Calculated properties

DD-RSH-CAM run on In₂CdSiAs₂P₂ (Fmm2) finished: calculated band gap = 1.44 eV
HSE06 run on hafnium titanium selenide (HfTi₄Se₁₀) (P-3m1) finished: calculated band gap = 0.17 eV
LAK run on intermetallic YNiAl₂ (P4/mmm) finished: calculated band gap = 0.00 eV
r²SCAN0 run on Y₂S₂BrI (Pmm2), cell parameters taken from Sc₂S₂BrI finished: calculated band gap = 3.82 eV
HISS run on intermetallic LaPdSn₂(100) slab (Cmcm), thickness t = 9.0 Å finished: calculated band gap = 0.00 eV
HSE06 run on Ba2La(CO3)3F (P21/m) finished: calculated band gap = 6.60 eV
HSE06 run on Sr₂TeSe (P4/mmm) finished: calculated band gap = 2.66 eV
HSE06 run on strontium indium arsenide (Sr₅In₂As₆) (Pbam) finished: calculated band gap = 0.75 eV
HSE06 run on silver niobium telluride (AgNbTe₂) (Cm) finished: calculated band gap = 0.00 eV
r2SCAN run on rubidium potassium rhodium oxide (RbKRh₂O₄) (P-6m2) finished: calculated band gap = 1.72 eV
HSE06 run on C₄H₁₀N₁₆O₈ (P-1) finished: calculated band gap = 3.22 eV
vdW-DF-C09 run on rhombohedral BaTiO3 (R3m), +2% biaxial strain in the (10-10) plane finished: calculated band gap = 2.22 eV; vs experimental value: unstrained BaTiO3 (tetragonal, P4mm): band gap 3.3 eV
r2SCAN run on lithium protactinium sulfide (LiPa₅S₈) (C2) finished: calculated band gap = 0.00 eV
HSE06 run on gadolinium rhodium tantalum oxide (Gd₈RhTa₇O₃₂) (C2) finished: calculated band gap = 2.01 eV
B3LYP run on alpha-ThSi2-type LaSi₂ finished: calculated band gap = 0.00 eV; vs experimental value: band gap 0 eV (tetragonal, a metal, no gap)
r2SCAN run on iron germanide (FeGe₂) (I4/mcm) finished: calculated band gap = 0.00 eV; vs experimental value: band gap 0 eV (metallic, no gap)